Formula	Space group	Case	Method	Remark	Result	experimental value
trigonal La₂O₂Se (lanthanum oxyselenide)	No. 164	under uniaxial strain of +0.75% in the [0001] direction	DFT (PBEsol)	without LO-TO splitting	highest Γ-point phonon frequency 381 cm⁻¹	-
rock-salt BaTe	Fm-3m	+1.5% uniaxial strain along [001]	PW91	-	theoretical direct band gap 1.886 eV	-
TlBiCl4	Cmmm	(010) surface, 15.2 Å film	DFT-LDA	-	surface electron affinity (EA) 4.89 eV	-
rhombohedral K₆MgSi₈	No. 148	start: r²SCAN	G₀W₀@r2SCAN	-	minimum over k of E_c(k) − E_v(k) in r2SCAN-based G0W0 2.77 eV; E_g,dir − E_g (G0W0 on r2SCAN) 0.00 eV	-
Ca3PCl3	Pm-3m	+1.5% biaxial strain in the (001) plane	DFT-LDA	-	theoretical bandgap energy 1.60 eV	-
Fe3Cr8S16	P-4m2	double counting: fixed, kelvin: 300	PBEsol+DMFT at 300 K with a fixed double counting, paramagnetic	-	gap in the paramagnetic DMFT spectral function 0.0 eV; largest persistent on-site moment along one axis in the paramagnetic DMFT solution 3.1 μB; maximum instantaneous local moment along a single axis (DMFT) 3.26 μB	-
rhombohedral CsSbBr₆	No. 148	-	hybrid DFT (HSE06)	-	theoretical bandgap energy 2.01 eV	-
tetragonal AlBP₂	No. 115	-	DFT-LDA	without LO-TO splitting	highest Γ-point phonon frequency 680 cm⁻¹	-
monoclinic Rb₂VF₆	No. 12	-	r2SCAN+U	the magnetic order is undecided	maximum atomic magnetic moment μ_max 0.78 μB; magnetisation μ_0M 0.08 T; energy gain of the FM state over the most stable alternative spin configuration 0.0 meV per magnetic atom	-
tetragonal Nb₂ZrTiN₄	No. 99	-	SevenNet-l3i5 (machine-learned potential)	-	V/N 11.0 Å^3/atom	-
tetragonal Na₃AuTe	No. 129	-	r2SCAN+rVV10	-	ρ 4.80 g/cm³; energy relative to competing phases 71 meV atom⁻¹; atomization energy per atom 2.65 eV atom⁻¹; D(E_F) 0.02 per eV per atom	-
tetragonal CrIrPtBe	No. 99	-	DFT (PBEsol)	-	ρ 15.43 g/cm³; D(E_F) 0.56 per eV per atom	-
PbSb2O6-type calcium metaantimonate	No. 162	-	DFT (PBEsol)	-	V/N 13.4 Å^3/atom	volume 13.27 Å³/atom (294 K, diffraction)
Al	Fm-3m	+1% biaxial strain in the (110) plane	PET-OMAD-S (machine-learned potential)	-	energy relative to the unstrained structure 1.442 meV atom⁻¹; mean in-plane normal stress in the tension-positive convention 1.407 GPa	-
tetragonal LiO₄I	No. 88	freestanding sheet, 5 monolayers	PBEsol+D3	-	energy of cleavage 0.74 J m⁻²	-
orthorhombic CsLiTe	No. 64	-	DFT (r2SCAN)	-	theoretical bandgap energy 2.79 eV	-
tetragonal lead titanate	-	-1% equibiaxial strain in (001)	DFT (PBEsol)	-	polycrystalline P-wave velocity 3.928 km/s; v_t (polycrystal) 2.229 km/s; Debye temperature Θ_D from the average sound velocity 314.8 K	unstrained PbTiO3 (P4mm): Debye temperature 337 K (polycrystal, calorimetric, specific heat)
tetragonal LuRuC	No. 131	-	r2SCAN+rVV10	the magnetic order is undecided	maximum atomic magnetic moment μ_max 0.12 μB; magnetisation μ_0M 0.04 T; magnitude of the spin polarization at the Fermi level 7 %; energy gain of the FM state over the most stable alternative spin configuration 2 meV per magnetic atom	-
trigonal GaAlBP₃	No. 156	-	PET-OMat-S (machine-learned potential)	-	G_VRH 57.45 GPa; isotropic Young's modulus in the Voigt–Reuss–Hill (VRH) scheme 143.4 GPa; second-order elastic constant C11 164.9 GPa; second-order elastic constant C12 49.48 GPa; second-order elastic constant C13 51.01 GPa; second-order elastic constant C33 228.2 GPa	-
cubic spinel zinc silicate	-	-	RPBE	-	V/N 10.3 Å^3/atom	Zn2SiO4 (R-3): volume 12.46 Å³/atom (diffraction)
Ruddlesden-Popper barium orthostannate	No. 139	under uniaxial strain of +0.8% in the [001] direction	HSE06@PBE	-	theoretical direct band gap 4.710 eV	-
orthorhombic VO (vanadium monoxide)	No. 38	double counting: following, kelvin: 600	PBEsol+DMFT at 600 K	-	smaller of the magnetic-ion shares of the valence and conduction band edge states in DMFT, taken as 0 when no gap exists or a wide band sets it 92 %	-
Lu3InC	Pm-3m	-	DFT (PBEsol)	-	ρ 10.29 g/cm³; ⟨d_NN⟩ 2.555 Å; a 4.720 Å; mean C-site bond distance (CN = 6) 2.360 Å	-
cubic IrSbTe	No. 198	start: r²SCAN	G₀W₀@r2SCAN	-	minimum over k of E_c(k) − E_v(k) in r2SCAN-based G0W0 1.55 eV; E_g,dir − E_g (G0W0 on r2SCAN) 0.48 eV	-